Simulation summary

## LuTaO4 [Cmc21, orthorhombic]
TASK results
me*: 1.53 m₀

## LiScNiSn [F-43m, cubic]
DFT (r2SCAN) results
ratio of bulk modulus to shear modulus: 1.38
longitudinal sound velocity: 5.62 km/s
shear wave velocity: 3.41 km/s
Debye sound velocity vD: 3.77 km/s
θD: 450 K
minimum lattice contribution to the thermal conductivity: 1.1 W/(m K)

## Sr3Cu2AgAs3 [R32, rhombohedral]
PET-OMat-S (machine-learned potential) results
modulus of rigidity (Hill average): 31.72 GPa
Young's modulus (Voigt–Reuss–Hill average): 79.31 GPa
max. Γ phonon freq. (computed cell): 211.7 cm⁻¹
ΔH_mix relative to SrCuAs (P-6m2) and SrAgAs (P-6m2): 0.604 meV atom⁻¹
polycrystalline Poisson's ratio ν (Hill average): 0.250
longitudinal sound speed in the polycrystalline material: 4.132 km/s

## YPt2CuSi2 [P-3m1, trigonal]
DFT (r2SCAN) results
remark: metallic, and in good metals electrons carry most of the heat
ratio of bulk modulus to shear modulus: 5.20
longitudinal sound velocity: 4.33 km/s
shear wave velocity: 1.70 km/s
Debye sound velocity vD: 1.92 km/s
θD: 224 K
minimum lattice contribution to the thermal conductivity: 0.66 W/(m K)

## CaZrP2O8 [C2/m, monoclinic]
hybrid DFT (HSE06) results
computed lowest direct band-gap energy E_dir: 5.509 eV

## Mn5P2Te2 [P-3m1, trigonal]
hybrid DFT (HSE06) results
computed electronic band gap: 0.65 eV

## CaCuSb [F-43m, cubic]
DFT (r2SCAN) results
volume per atom: 22.9 Å³/atom
measured: CaCuSb (P63/mmc): volume 23.29 Å³/atom (diffraction)

## Rb2PdS8 [I41/acd]
r2SCAN+rVV10 results
formation energy per atom: -0.52 eV atom⁻¹

## (20-1)-oriented Bi2P4O13 surface [C2/c, monoclinic], O-terminated, with O and 2 O beneath
DFT (r2SCAN) results
E − E_VBM of occupied surface states: 0.79 eV
surface LUMO depth below the bulk conduction band minimum: 0.26 eV
isotropic surface stress f (tensile positive): -0.4 N/m

## Co4Pt3 [I4/mmm, tetragonal]
DFT (PBEsol) results
EPC constant λ for minority-spin electrons: 0.98
transport EPC parameter in the minority spin channel: 0.99

## SnGe3 [R3m], (11-20) surface, 8.3 Å film, hydrogen-capped
PET-MAD-S 1.6 (machine-learned potential) results
surface formation energy with respect to the bulk and H2 molecules: 0.428 J m-2

## Cs4Se2TeS3 [P1, triclinic], P1 configuration, 75% heteroatomic pairs
hybrid DFT (HSE06) results
remark: doubtful: a label or description may not fit the structure that was computed
computed electronic band gap: 1.84 eV

## BaZn(BO3)F [P-6, hexagonal], XPS Ba 3d5/2 signal
hybrid DFT (HSE06) results
binding energy relative to the valence band maximum: 773.71 eV

## Ba3Lu2OsO9 [P-3m1, trigonal]
hybrid DFT (HSE06) results
computed electronic band gap: 0.91 eV

## (110)-oriented Ba4TiBi4 surface [P-421c, tetragonal]
r2SCAN+rVV10 results
VBM depth below vacuum: 3.06 eV

## FePd2Ge3 [Pnma], double counting: fixed, bands: r2scan, kelvin: 600
r2SCAN+DMFT at 600 K with a fixed double counting results
proportion of states on the magnetic ions at the poorer edge of the DMFT band gap, defined as 0 if the gap is absent or set by a broad band: 0.00 %

## Ba9Ca17SnO27 [P3m1, trigonal], spin polarisation off
r2SCAN0 results
density ρ: 4.73 g/cc

## CaLaNi4 [F-43m, cubic]
DFT (r2SCAN) results
shear modulus: 35.1 GPa
Young's modulus (Y): 94.6 GPa
transverse contraction ratio: 0.35
density ρ: 7.34 g/cc
bulk modulus of elasticity: 104 GPa
AU: 0.26

## Fe3Te4 [R-3, rhombohedral]
r2SCAN + spin-orbit coupling results
orbital moment μL of Fe for spins parallel to the a axis: 0.092 μ_B

## Hf2Zr2N3 [Cm, monoclinic], S substitutional on N (site 3 of 6), 1/18 substitution
DFT (PBEsol) results
doped-site bond distance d_avg, averaged over the 6 nearest neighbours: 2.464 angstrom
relative change in volume per atom: 2.111 %

## IrB2 [Pmmn, orthorhombic]
DFT (r2SCAN) results
C44: 59.0 GPa
C55: 73.5 GPa
C66: 144 GPa

## Ta3W [P4/mmm]
PET-OMAD-S (machine-learned potential) results
remark: without LO-TO splitting
highest-frequency Γ mode without LO–TO splitting: 190 cm⁻¹

## Sc4PdAu3 [Pmmm, orthorhombic]
DFT (r2SCAN) results
ħω_p: 5.42 eV
root-mean-square Fermi velocity: 5.97 ×10⁵ m/s
product of resistivity and mean free path: 10.6 ×10⁻¹⁶ Ω m²
lowest Drude plasma frequency: 5.18 eV
ħω_p (max): 5.66 eV
product of bulk resistivity and mean free path (ρ0λ) along the optimal axis: 9.40 ×10⁻¹⁶ Ω m²

## ZrTaNb [I4mm]
DFT (PBEsol) results
Debye temperature from elastic constants: 256.6 K